tetragonal LaOCl (space group P4/nmm); HSE06; theoretical minimum direct band gap 5.71 eV
Cs2 P3 (space group Fmmm); HSE06; theoretical minimum direct band gap 1.43 eV
Sr2YPaO6 (space group Fm-3m); HSE06; theoretical minimum direct band gap 5.04 eV
B3 CaTe; r²SCAN; theoretical minimum direct band gap 3.52 eV
Ag2 Cs1 F7 (space group Cmce); HSE06; theoretical minimum direct band gap 2.93 eV
Cd2 Cs1 Cu3 S4 (space group I-4m2); HSE06; theoretical minimum direct band gap 1.45 eV; density ρ 5.10 g/cm3
cubic perovskite AgMgF3 (space group Pm-3m); HSE06; theoretical minimum direct band gap 4.95 eV
Ho2 S3 (space group R-3c); HSE06 (remark: 4f levels left out); theoretical minimum direct band gap 3.66 eV; vs observed: Ho2 S3 (monoclinic, P21/m): band gap = 2.58 eV
LiLaCdSb2 (space group Cmc21); HSE06; theoretical minimum direct band gap 0.08 eV
Be2 Ga2 O5 (space group C2221); r²SCAN; theoretical minimum direct band gap 4.33 eV
double perovskite Ca2MnWO6; r2SCAN+U; theoretical minimum direct band gap 2.27 eV
γ-TeO2 (space group P212121); HSE06; theoretical minimum direct band gap 4.46 eV; vs observed: TeO2 (alpha-TeO2 (paratellurite), P41212): smallest direct gap = 3.79 eV (powder, diffuse reflectance spectroscopy)
orthorhombic perovskite SrHfO3 (space group Pnma); HSE06; theoretical minimum direct band gap 5.85 eV; vs observed: SrHfO3 (Pnma): band gap = 6.1 eV (film, spectroscopic ellipsometry)
Ba3 S4 Si1 Te1 (space group Pnma); HSEsol; theoretical minimum direct band gap 3.49 eV; density ρ 4.38 g/cm3; ΔE vs. competing phases 34 meV/atom
Mg1 Se1 (space group I-43m); HSE06; theoretical minimum direct band gap 3.99 eV; vs observed: Mg1 Se1 (zinc blende, F-43m): band gap = 4.05 eV (300 K)
K3NaMgTeO6 (space group C2); r²SCAN; theoretical minimum direct band gap 3.64 eV
B6 O13 Zn4 (space group I-43m); HSE06; theoretical minimum direct band gap 5.66 eV; vs observed: band gap = 5.71 eV (UV cutoff edge in transmission)
Rb2Os3O13 (space group C2); r²SCAN; theoretical minimum direct band gap 1.64 eV
Cd3 Cl8 Tl2 (space group R-3m); HSE06; theoretical minimum direct band gap 4.75 eV
Ga4 Hf3 O12 (space group R3); HSE06; theoretical minimum direct band gap 5.02 eV
RbAgMnF6 (space group F-43m); r2SCAN+U; theoretical minimum direct band gap 1.64 eV
Bi1 Cs1 O7 Ta2 (space group Pmc21); HSE06; theoretical minimum direct band gap 4.81 eV
Ga1 Li1 S1 Te1 (space group Cc); HSE06; theoretical minimum direct band gap 3.04 eV; theoretical Eg^SOC 2.94 eV
B1 K3 P2 (space group C2/c); r2SCAN+rVV10; theoretical minimum direct band gap 2.15 eV